First-principles data

SnSe, doped with 10^18.63 cm⁻³ Na, grown at 500 °C with anion share 1 / VASP (PBEsol with hybrid band edges) (remark: in holes, at the solubility limit) / log₁₀ of the upper limit on doping in cm⁻³ 20.05
tetragonal TiTaNb2C4 [#119] / r²SCAN / elastic stiffness coefficient c33 679.1 GPa / elastic stiffness coefficient c44 195.9 GPa / isotropic Poisson ratio (VRH) 0.207 / longitudinal sound velocity v_l (polycrystalline) 8.332 km s⁻¹ / polycrystalline transverse sound velocity 5.064 km s⁻¹ / θ_D from elastic constants 750.0 K
monoclinic ScSnCl4F [#5] / r²SCAN+rVV10 / heat of formation -2.26 eV/atom
MnBi2Te4, nanosheet / HSE / EA 3.80 eV
CdIn3Sb4 [P-43m] / r²SCAN / heat of formation -0.16 eV/atom
hexagonal LaZn3P3 [#194] / HSE / theoretical band gap 0.60 eV [experiment: band gap 0.4 eV (hexagonal ScAl3C3-type, powder, UV-Vis diffuse reflectance)]
trigonal Li2PtCl6 [#162], (0001) surface plane / r²SCAN+rVV10 / surface formation energy 0.09 J m-2
monoclinic HgAu2Se2 [#12] / r²SCAN+rVV10 (remark: the crystal is unstable) / energy release (−ΔE) on reactive uptake of O2 2.48 eV per molecule
Ir2Te2IBr [Pmm2] / r²SCAN+rVV10 / magnetic moment per atom 0.00 Bohr magnetons per atom
hexagonal LuYCo6B4 [#191] / r²SCAN / magnetic moment per atom 0.05 Bohr magnetons per atom
tetragonal LaCu2Si2 [#139] / anisotropic Eliashberg theory in r²SCAN / Tc within anisotropic Migdal-Eliashberg theory at the r2SCAN level 0.0 K
orthorhombic Pb4SSeTe2 [#25], +1.6% equibiaxial strain in (010) / mBJ+SOC / reciprocal of the direction-averaged inverse hole effective mass 0.115 m_0
orthorhombic NaTiNSe [#59] / r²SCAN+rVV10 / density 4.25 g/cc / cohesive energy (E_coh) 4.88 eV/atom
monoclinic Cs2Cd2O3 [#12] / r²SCAN+rVV10 / density 6.06 g/cc / signed distance to the hull of all other phases (positive above) 3 meV/atom / cohesive energy (E_coh) 3.13 eV/atom
rhombohedral Mg6O5(OH)2 [#166] / r²SCAN+rVV10 / magnetic moment per atom 0.00 Bohr magnetons per atom
tetragonal HgPb5Sn2 [#123] / r²SCAN / volume 29.4 Å³ per atom